DFT results

Compound  Symmetry  System  Functional  Remark  Result  experiment
ordered VCoSi₀.₇₅Ge₀.₂₅  P4̄3m, cubic  -  DFT-PBEsol  -  V/N 13 Å^3/atom  -
SrIrAs₂  Cmcm, orthorhombic  -  DFT-r2SCAN  -  DOS at EF with SOC 0.39 per eV per atom  -
Cu(111) grown on Li₃As(0001)  -  -  r²SCAN+rVV10  -  minimum interfacial distance 2.32 angstrom; interface dipole (ID) 2.79 eV  -
Sr₂Nb₂O₇  Fd3̄m, cubic  (111) facet  DFT-r2SCAN  may be polar  surface energy γ 1.7 J m-2  -
CuTiTeO₆  C2/c, monoclinic  -  DFT-r2SCAN  -  me* (DOS) 5.3 m0; 300 K effective density of conduction-band states NC 3.1e+20 per cm³; energy separation to the next conduction band of the same spin 0.00 eV; mh 8.6 m0; density-of-states mass md* for holes 12 m0; effective density of states at the valence band edge at 300 K 9.8e+20 per cm³  -
Ti₂V₂Ga  C2/m, monoclinic  -  r²SCAN+SOC  -  orbital moment μL of Ti for b-axis magnetisation -0.011 μ_B; orbital moment μL of V for b-axis magnetisation -0.015 μ_B  -
ZrPtSTe₃  Pm, monoclinic  -  DFT-r2SCAN  -  DOS near EF (about ±0.4 eV) 0.222 states/eV per atom  -
GaAl₂As₃  Cc, monoclinic  free carriers (electrons)  r²SCAN+SOC  -  thermoelectric power at 600 K and a carrier density of 1e+18 cm⁻³ -582 μV/K; thermoelectric power at 600 K and a carrier density of 1e+19 cm⁻³ -385 μV/K; thermoelectric power at 600 K and a carrier density of 1e+20 cm⁻³ -201 μV/K; thermoelectric power at 600 K and a carrier density of 1e+21 cm⁻³ -90 μV/K  -
AgHIBr  R3m, rhombohedral  -  r²SCAN+rVV10  -  in-plane electron effective mass m*ab 0.36 m0; electron effective mass along the c axis 0.24 m0  -
Ba2AlPaS6  Fm-3m  -  r²SCAN+rVV10  -  electron effective mass 49.00 m0  -
LaAg5F8  I-4m2  -  DFT-r2SCAN  -  position of the strongest Raman peak 63 cm-1; percent of the area under the Raman spectrum due to the strongest band 27; Raman efficiency dS/dΩ of the most intense line 120 ×10⁻⁹ per cm per sr; total Raman efficiency S_tot 460 ×10⁻⁹ per cm per sr; orientationally averaged clamped-ion permittivity 3.29  -
ordered RuGe₀.₂Si₀.₈  P4/mmm, tetragonal  -  DFT-r2SCAN  -  density of states at the Fermi energy 0.14 per eV per atom  -
SiSb₂Te₄  R3̄m, rhombohedral  2D sheet, 2-layer-thick film  DFT-HSE06  -  calculated Eg 0.6 eV  -
Pd₃Pt  I4/mmm, tetragonal  -  DFT-r2SCAN  -  calculated Eg 0.0 eV  -
Li₂Mg₂(SO₄)₃  Pbcn, orthorhombic  O-site C (C_O), Wyckoff position 8d at (0.18, 0.17, 0.74)  r²SCAN with HSE06 band edges  further charges may be stable  charge-state transition level (+1/0) referenced to the VBM 3.56 eV; charge-state transition level (+1/0) under the CBM 4.20 eV; charge-state transition level (-1/-2) referenced to the VBM 6.06 eV; charge-state transition level (-1/-2) under the CBM 1.71 eV  -
Mo3Zn  Pm-3n  -  DFT-r2SCAN  -  V/N 15 Å^3/atom  -
Cs2RuCl6  Fm-3m  -  r²SCAN+rVV10  -  E_f -1.6 eV per atom  -
Mg₂V₂O₇  P1̄, triclinic  positive charge carriers (holes)  r²SCAN+SOC  The holes are so heavy that they may hop rather than move in bands, which the calculation assumes  thermoelectric power at 900 K and a carrier density of 1e+18 cm⁻³ 854 μV/K; thermoelectric power at 900 K and a carrier density of 1e+19 cm⁻³ 656 μV/K; thermoelectric power at 900 K and a carrier density of 1e+20 cm⁻³ 458 μV/K; thermoelectric power at 900 K and a carrier density of 1e+21 cm⁻³ 260 μV/K  -
AlF₂Br  C2/m, monoclinic  -  r²SCAN+D3(BJ)  -  V/N 21 Å^3/atom  -
MnFe₂Al₂  I4mm, tetragonal  -  DFT-r2SCAN  -  largest site-resolved magnetic moment 3.34 μ_B; magnetic polarization J 1.41 T; magnitude of the spin polarization at the Fermi level 55 %; lowest energy among non-FM spin configurations, referenced to FM 31 meV per magnetic atom  -
Bi₂TeO₅  P2₁/c, monoclinic  -  DFT-r2SCAN  -  calculated minimum vertical gap between the valence and conduction bands 2.44 eV; calculated SOC-corrected band gap 2.18 eV  Bi2TeO5 (Aem2): band gap = 3.21 eV
CrVO4-type TlPO₄  -  T = 600 K  DFT-r2SCAN  -  50% thermal conductivity accumulation frequency at 100 nm grain size 62 cm-1; 90% thermal conductivity accumulation frequency at 100 nm grain size 286 cm-1  -
HgSnSe  P3m1  -  MS-PBEl  doubtful: the gap is so narrow that the bands may be inverted  hole eff. mass (directional harmonic avg.) 0.401 m0  -
KYSiSe₃S  P2₁, monoclinic  -  DFT-PBEsol  -  V/N 26 Å^3/atom  -
SrAu3Al2  Pnma  (101) surface, ending in Sr over 2 Au  DFT-r2SCAN  -  surface energy γ 0.9 J m-2  -
C11H10N4O3  P-1  -  r²SCAN+rVV10  -  me* (DOS) 8.0 m0; 300 K effective density of conduction-band states NC 5.7e+20 per cm³; gap to the next-higher conduction band 0.07 eV; mh 8.3 m0; density-of-states mass md* for holes 12 m0; effective density of states at the valence band edge at 300 K 1.1e+21 per cm³  -
SrSnP  P4/nmm, tetragonal  positive charge carriers (holes)  r²SCAN+SOC  The undoped crystal's own electrons and holes change the coefficient by 10 μV/K or more up to 10²¹ per cm³ at 300 K, up to 10²¹ at 600 K and up to 10²¹ at 900 K, and the second set's often at heavier doping and lower temperature too. Those values, of which some even have their sign reversed, hang on the overlap, and on giving electrons and holes the same relaxation time. r2SCAN can close a real gap. HSE06 gives these bands no gap  thermoelectric power at 900 K and a carrier density of 1e+21 cm⁻³ -14 μV/K  -
C₄H₄Li₂O₆  C222₁, orthorhombic  -  r²SCAN+rVV10  without LO-TO splitting  maximum zone-center phonon frequency (no LO-TO splitting) 3165 cm-1  -
Cd8Te7Se  F-43m  interstitial Te  DFT-HSE06  -  charge-state transition level (+1/0) referenced to the VBM 0.26 eV; charge-state transition level (+1/0) under the CBM 1.14 eV  -
Tb₄FeCr₃O₁₂  P1̄, triclinic  temperature: 300  Boltzmann equation in r²SCAN+rVV10  without scattering by spins  average lattice thermal conductivity at 300 K (r2SCAN+rVV10) 8 W/mK; lowest principal lattice thermal conductivity at 300 K from the phonon Boltzmann equation with r2SCAN force constants 7.83 W/mK; κL anisotropy (max/min) at 300 K from the r²SCAN phonon BTE 1.06  -
Ba2HfF8  Cm  -  DFT-r2SCAN  -  V/N 15 Å^3/atom  -
PdC  P3̄, trigonal  -  r²SCAN+rVV10  -  V/N 12 Å^3/atom  -